Experimental results

formula	cell volume (measured)
Ni4W (I4/m, 10 atoms per cell, diffraction)	116.7 Å³, or 11.67 Å³ per atom
Ba4Ca4Tl3Cu6O19 (I4/mmm, Z = 2, diffraction)	993.9 Å³, or 13.80 Å³ per atom
KAu(CN)2 (R-3, hexagonal axes, 54 atoms per cell)	1217 Å³, or 22.54 Å³ per atom
AsP2H14C5O2F3 (P-1, 54 atoms per cell, 120 K, diffraction)	534.2 Å³, or 9.89 Å³ per atom
Cs2MnNiF6 (rhombohedral, R-3m, R-3m, hexagonal axes, 60 atoms per cell, neutron powder diffraction)	1001 Å³, or 16.69 Å³ per atom
PtTe2 (CdI2 type (C6), P-3m1, 3 atoms per cell)	72.92 Å³, or 24.31 Å³ per atom
Gd3Ga5O12 (garnet, Ia-3d, Z = 8, powder X-ray diffraction)	1894 Å³, or 11.84 Å³ per atom
TiNi2Sn (AlCu2Mn type, Fm-3m, Z = 4, powder)	225.8 Å³, or 14.11 Å³ per atom
Am2Zr2O7 (pyrochlore, Fd-3m, 88 atoms per cell)	1179 Å³, or 13.40 Å³ per atom
Mo (Im-3m, 2 atoms per cell)	30.96 Å³, or 15.48 Å³ per atom
FeH12C2N2Cl4 (Pccn, Z = 4, 250 K, diffraction)	989.1 Å³, or 11.78 Å³ per atom
TlV3Se2O12 (P63, 36 atoms per cell, 296 K, diffraction)	502.4 Å³, or 13.96 Å³ per atom
KZnCO3F (P-6c2, Z = 2, 293 K, diffraction)	182.2 Å³, or 13.02 Å³ per atom
LiSbO3 (Pnna, 20 atoms per cell, diffraction)	215.6 Å³, or 10.78 Å³ per atom
SmPd2P2 (I4/mmm, 10 atoms per cell, powder XRD)	165.9 Å³, or 16.59 Å³ per atom
Fe2P (P321, Z = 3, diffraction)	102.4 Å³, or 11.38 Å³ per atom